Compound	Symmetry	Method	Result	observed
rutile SnO2	-	HSE06	bulk modulus 211 GPa	bulk modulus 212.3 GPa (adiabatic)
C14H11NO3S	P-1	r2SCAN+rVV10	distance to the next valence band 0.32 eV	-
P-3m1 MgI2(0001) on P21/m HfSe3(001)	-	r2SCAN+rVV10	work of separation 0.241 J/m²; shortest distance across 3.93 Å; interface dipole -0.0403 eV	-
orthorhombic Ba2SiO4	Pnma	r2SCAN+rVV10	volume 15.7 Å³ per atom	volume 15.84 Å³/atom (diffraction)
Sc3HfSn2C2	P3m1	PBEsol	density of states within about 0.2 eV of the Fermi level 0.340 states/eV per atom; shear modulus (Hill average) 76.66 GPa; Young's modulus (Hill average) 186.9 GPa; elastic constant C11 226.1 GPa; elastic constant C12 63.77 GPa; elastic constant C13 51.69 GPa	-
EuPdIn	P-62m	r2SCAN	states at the Fermi level 0.75 per eV per atom	-
WO3	Pbcm	r2SCAN shifted to the HSE06 gap	computed onset above band gap 1.05 eV; onset of direct absorption at 10 per μm 3.90 eV; direct absorption at 589 nm 0.00 per μm; efficiency of an ideal solar cell 0.5 μm thick by direct absorption 1.9 %	-
Sr2Au2Zn3	C2/m	r2SCAN	elastic constant (C11) 73.2 GPa; elastic constant (C12) 45.2 GPa; elastic constant (C13) 29.9 GPa; elastic constant (C22) 92.5 GPa; elastic constant (C23) 56.4 GPa; elastic constant (C33) 84.0 GPa	-
C15H19NO2S	P-1	r2SCAN+rVV10	mean Bader charge (C) 0.03 e; mean Bader charge (H) 0.05 e; mean Bader charge (O) -1.38 e; mean Bader charge (N) -1.07 e; mean Bader charge (S) 2.55 e	-
Li3TaTe4	P-43m	PBEsol	computed smallest direct gap 2.024 eV	-
CuIn2PS2	I-4m2	r2SCAN	mean phonon frequency (Cu) 101 cm-1; mean phonon frequency (In) 122 cm-1; mean phonon frequency (P) 300 cm-1; mean phonon frequency (S) 254 cm-1	-
TiCu3Al2	P4/mmm	PBEsol	computed band gap 0.00 eV	-